* rutile iridium oxide, plane: (0 0 1), along: 1 0 0: DFT-PBEsol ideal shear strength 35.3 GPa, shear strain at peak stress 35 %
* 1T-HfS2 (P-3m1), temperature: 300, mass of: Hf, mass: 72.6: Boltzmann equation in r2SCAN+rVV10, with Hf's mass set to 72.6 relative coherence contribution to the lattice thermal conductivity at 300 K (BTE, r2SCAN, one element's mass changed) 0.61 %, r2SCAN BTE 4ph share of heat-carrying phonon scattering at T = 300 K with mass substitution on one element 5.4 %, phonon MFP at 50% κL accumulation at 300 K from the r2SCAN BTE with the atomic mass of one element modified 86.1 nm, κph,a (300 K, r2SCAN BTE, modified mass for one atomic species) 23.77 W m⁻¹ K⁻¹, b-axis lattice thermal conductivity at 300 K (BTE, r2SCAN) with the atomic mass of one element changed 23.77 W m⁻¹ K⁻¹, r²SCAN Boltzmann transport lattice thermal conductivity κ_lat along c at 300 K with an artificial mass for one element 3.81 W m⁻¹ K⁻¹
* Cu2CoO4 (Fd-3m, cubic): r2SCAN+U spontaneous magnetization 0.17 T, spin polarization ratio at the Fermi level 12 %
* Y2NiZn (Amm2, orthorhombic): DFT (r2SCAN) shortest Ni–Zn bond length 2.60 angstrom, shortest Y–Ni bond length 2.83 angstrom, shortest Y–Zn bond length 2.91 angstrom
* Mn2TaV3Sb2Te4 (P-3m1): r2SCAN+rVV10 maximum local magnetic moment 4.19 μB, spontaneous magnetization 0.25 T, magnitude of the spin polarisation P at the Fermi energy 49 %, energy gain of the FM state over the most stable alternative spin configuration -91 meV per magnetic atom
* Zn3SeTe2 (C222, orthorhombic), -0.75% biaxial strain in the (001) plane: DFT (r2SCAN) hole conductivity effective mass (directional harmonic mean) 0.328 m₀, E_strain 0.877 meV/atom, direction-averaged in-plane stress σip (positive for tension) -0.712 GPa
* Sb2F7 (P21/m), electrons: HSE06 with spin–orbit coupling thermoelectric power at 900 K and a carrier density of 1e+18 cm⁻³ -748 uV/K, thermoelectric power at 900 K and a carrier density of 1e+19 cm⁻³ -549 uV/K, thermoelectric power at 900 K and a carrier density of 1e+20 cm⁻³ -351 uV/K, thermoelectric power at 900 K and a carrier density of 1e+21 cm⁻³ -149 uV/K
* Sc6InP2Se3 (C2/m): DFT (r2SCAN) formation energy from the elements -1.5 eV/atom
* YMgAl4 (F-43m, cubic): OFR2 DOS near EF (about ±0.2 eV) 0.675 states/eV per atom
* In2Te3 (C2/m): r2SCAN+rVV10 average volume per atom 36 Å3/atom; vs lab value: In2Te3 (F-43m): volume = 35.18 Å³/atom (diffraction)
* Cu2CdGeSe2S2 (C2, monoclinic), n-type carriers: HSE06 with spin–orbit coupling thermoelectric power at 600 K and a carrier density of 1e+18 cm⁻³ -338 uV/K, thermoelectric power at 600 K and a carrier density of 1e+19 cm⁻³ -156 uV/K, thermoelectric power at 600 K and a carrier density of 1e+20 cm⁻³ -61 uV/K
* Hf3Cu4Sn2 (P-62m, hexagonal): DFT (r2SCAN) orbital-resolved DOS at EF for Hf 5d (eV⁻¹ per Hf atom) 0.71, orbital-resolved DOS at EF for Cu 3d (eV⁻¹ per Cu atom) 0.098, orbital-resolved DOS at EF for Sn 5s (eV⁻¹ per Sn atom) 0.010, orbital-resolved DOS at EF for Sn 5p (eV⁻¹ per Sn atom) 0.11
* TiMoPtSi3 (Amm2, orthorhombic): RPA@r2SCAN (remark: doubtful: it includes the strain energy of another functional's geometry) formation energy from the elements -0.3 eV/atom
* CdI3 (C2, monoclinic): r2SCAN+rVV10 C46 -1.0 GPa
* Y4GeTe4 (C2/m), Te on Ge's site, in the growth that favours it most: r2SCAN+rVV10 with HSE06 band edges (remark: further charges may be stable; Its formation energy is below zero at every Fermi level, so either the crystal takes up this defect in bulk, or a competing phase that would limit it isn't listed) formation energy (EF = Eg/2) -0.53 eV
* Mn5Pd6Ge (C2/m): r2SCAN with spin–orbit coupling magnetic hardness parameter 0.90, theoretical (BH)_max 15 kJ/m³, spin magnetisation 0.28 T
* Mn2NiMoO6 (R3, rhombohedral), at 8 GPa: hybrid DFT (HSE06) (remark: doubtful) calculated bandgap 0.0 eV
* Sc6AsS3 (P2_1/m, monoclinic): DFT (r2SCAN) S 3p orbital occupancy per atom 4.7, centre of gravity of the occupied S 3p states with respect to the Fermi energy -5.42 eV
* Th5Rh2 (010) (C2/c, monoclinic): DFT (r2SCAN) work function φ 3.2 eV
* copper(I) tetrafluoroborate (P2_1/c, monoclinic): DFT (r2SCAN) average self-force constant of Cu 104 N/m, average self-force constant of B 577 N/m, average self-force constant of F 226 N/m
* K5SbO5 (C2, monoclinic), 121Sb Mössbauer spectrum: DFT (r2SCAN) chemical isomer shift of antimony with respect to InSb 6.46 mm/s, Sb quadrupole coupling constant -2.53 mm/s, EFG Vzz (Sb) 5.77 ×10²¹ V/m², Sb-site field-gradient asymmetry parameter 0.69
* PdRh2Te6 (P-31m, trigonal): r2SCAN+rVV10 EFG Vzz (Te) 14.6 ×10²¹ V/m², Te-site field-gradient asymmetry parameter 0.34
* tungsten(100) [Pm-3n] with a cubic tantalum carbide (100) overlayer: r2SCAN+rVV10 interfacial work of separation 3.93 J m⁻², minimum distance across the interface d_min 2.28 angstrom, interfacial contact potential -1.49 eV
* Nb2TiCN2 (I4/mmm, tetragonal): DFT-PBEsol lowest optical phonon frequency at Γ (imaginary shown as negative) 137.7 cm^-1